Computed values

alpha-NaFeO2-type HfSrN$_2$, temperature: 300 K by r²SCAN → frequency ω at which the normalized cumulative κ$_L$ of 100 nm grains reaches 50% 122 cm⁻¹, frequency ω at which the normalized cumulative κ$_L$ of 100 nm grains reaches 90% 246 cm⁻¹
CsKSbF6 (space group P3m1) by r²SCAN (remark: without LO-TO splitting) → highest optical phonon frequency at Γ 506 cm⁻¹
C40 TaSi2 (space group P6422) by PBEsol+SOC → root-mean-square Fermi velocity 0.43 ×10⁶ m/s, Allen–Dynes logarithmically averaged phonon energy 24 meV, Allen–Dynes root-mean-square phonon frequency ω$_2$ 29 meV, λ⟨ω²⟩ 350 meV², phonon energy ħω where cumulative λ(ω) reaches λ/2 20 meV, highest phonon energy ħω_max 51 meV
K₂PbSnBr₆ (space group R3, #146), 119Sn Mössbauer spectrum by r²SCAN+rVV10 → isomer shift at Sn nuclei (CaSnO$_3$ or SnO$_2$ standard) 4.16 mm/s, quadrupolar splitting for Sn -0.01 mm/s, electric field gradient (EFG) V$_{zz}$ at tin nuclei 0.145 ×10²¹ V/m², EFG asymmetry (Sn) 0.00
NiMnSc$_6$ (space group Imm2), spin polarisation off by r²SCAN → D$_{calc}$ 4.03 g/cc, cohesive energy per atom 3.97 eV/atom, density of states at the Fermi level 1.085 per eV per atom
C$_{10}$H$_{15}$NO$_2$S (space group P2$_1$) by HSE06 → computed bandgap energy 4.3 eV
Yb$_2$KCsP$_2$ (space group P4mm), temperature: 300 K by r²SCAN+rVV10 → κ-weighted median phonon group velocity for transport along the least conductive direction 0.99 km/s, median lifetime of heat-carrying phonons along the direction of lowest thermal conductivity 10 ps
Ga$_2$GeO$_5$ (space group Pnnm) by r²SCAN → magnetic moment per atom 0.0 μB per atom
Zr$_3$S$_2$Se$_3$Te (space group Cm), freestanding sheet, thickness 1 layer by r²SCAN+D3(BJ) → cleavage energy 0.3 J/m²
CsCl-type iron monosilicide, (111) biaxial strain, ε = +1.5% by LDA (remark: doubtful: the k-mesh, or the interpolation on it, may be too coarse) → average DOS within approximately ±0.2 eV of the Fermi level 0.332 states/eV per atom, Fermi velocity averaged over the Fermi surface 1.632 10⁵ m/s
Zr$_3$MnO$_8$ (space group R$\bar{3}$m) by rev-vdW-DF2 → volume per atom 11 Å^3/atom
NbWCu2Rh2 (space group Imm2) by SevenNet-l3i5 (machine-learned potential) → volume per atom 14 Å^3/atom
LaAsP$_4$ (space group P2$_1$/m), electrons as charge carriers by r²SCAN+SOC (remark: The undoped crystal's own electrons and holes change the coefficient by 10 μV/K or more up to 10¹⁹ per cm³ at 600 K and up to 10²⁰ at 900 K, and the second set's often at heavier doping and lower temperature too. Those values hang on the gap, and on giving electrons and holes the same relaxation time. r2SCAN usually makes a gap too narrow. HSE06 gives these bands a gap of 0.63 eV) → (S²σ/τ)_max at T = 300 K 3.2 ×10¹⁰ W/(m K² s), (S²σ/τ)_max at T = 600 K 11 ×10¹⁰ W/(m K² s), (S²σ/τ)_max at T = 900 K 20 ×10¹⁰ W/(m K² s)
GaKCs$_2$Sb$_2$ (space group Ibam) by r²SCAN+rVV10 → shortest Ga–Sb distance 2.76 angstrom, shortest K–Sb distance 3.45 angstrom, shortest Cs–Sb distance 3.70 angstrom
Ni$_2$YSi$_3$ (space group I4/mmm) by r²SCAN → Y-4d N(E$_F$) per eV per Y atom 0.61, Ni-3d N(E$_F$) per eV per Ni atom 0.53, Si-3p N(E$_F$) per eV per Si atom 0.28
cubic perovskite PaBaO$_3$ by r²SCAN shifted to the HSE06 gap → n$_∞$ 2.10, optical dielectric constant 4.42, refractive index at 589 nm 2.32, direct optical absorption onset E$_{onset}$ at 1 μm⁻¹ 1.84 eV, computed onset–gap separation (E$_{onset}$ − E$_{gap}$) 0.38 eV, direct optical absorption onset E$_{onset}$ at 10 μm⁻¹ 2.31 eV
TiCa$_3$O$_4$ (space group P$\bar{1}$) by r²SCAN+U → formation energy -3.1 eV/atom
RuS$_2$ (ruthenium(IV) sulfide) (space group Pnnm), temperature: 300 K by r²SCAN → grain-interior phonon thermal conductivity parallel to a at 100 nm grain size 16 W/(m K), κ$_L$ ∥ b (within one 100 nm grain) 17 W/(m K), single-grain lattice thermal conductivity κ$_l$ (c axis, 100 nm grain) 24 W/(m K)
AlZr$_3$ (space group Pm$\bar{3}$m) by LDA → second-order elastic constant C$_{33}$ 164 GPa, second-order elastic constant C$_{44}$ 81.3 GPa, second-order elastic constant C$_{66}$ 81.3 GPa
InAg$_2$SbSe$_4$ (space group I$\bar{4}$m2) by r²SCAN → computed energy gap including spin-orbit interaction 0.00 eV
VNa$_3$Br$_6$ (space group C2), neutral missing Br atom (Va$_\text{Br}$) (site 2 of 3), 30 atoms per supercell by HLE17 → total spin moment per cell 7 μ_B, largest local magnetic moment (spin contribution) 2.545 μ_B
NaN$_5$ (sodium pentazolate) (space group C2/c) by r²SCAN+rVV10 → formation energy 0.0 eV/atom
TaSe$_2$ (tantalum(IV) selenide), neutral Ta on the Se site (TaSe) in a sheet, 36 atoms per supercell by GGA-PBEsol (remark: doubtful) → WF 5.4 eV
fluorite-type strontium dichloride by HSEsol → static dielectric constant ε$_0$ 7 [measured: static permittivity = 9.19 (298 K)]
Zr$_6$Sb$_2$As (space group Amm2) by r²SCAN → D$_{calc}$ 7.35 g/cc
Y$_4$GeCBi (space group Cmcm) by r²SCAN → formation energy -0.8 eV/atom
Nb$_2$ScLuO$_8$ (space group Cm) by GGA-PBEsol → m$_e$* 1.07 m0
Cs2Bi2V2WO12 (space group C2/c), (110) surface by r²SCAN (remark: perhaps lowered by a distortion) → surface energy per unit area 0.3 J/m²
GeSe (germanium(II) selenide) (space group Cmc2$_1$) by DD-r²SCANH with spin-orbit coupling → DD-r2SCANH minimum direct gap minus fundamental gap 0.02 eV
SrCaZnSbAs (space group Cmc21) by r²SCAN and r²SCAN+rVV10 → largest electro-optic tensor element r$_{ij}$ 0.80 pm/V, (n³r)_max 23.5 pm/V, largest electro-optic n³r normalised to the permittivity along the field 1.37 pm/V
Y2O3 (space group P63cm) by r²SCAN → volume per atom 15 Å^3/atom [measured: Y2O3 (Ia-3): volume = 14.81 Å³/atom (diffraction)]
AlWS$_4$ (space group C2/m) by HSE06 → computed bandgap energy 0.5 eV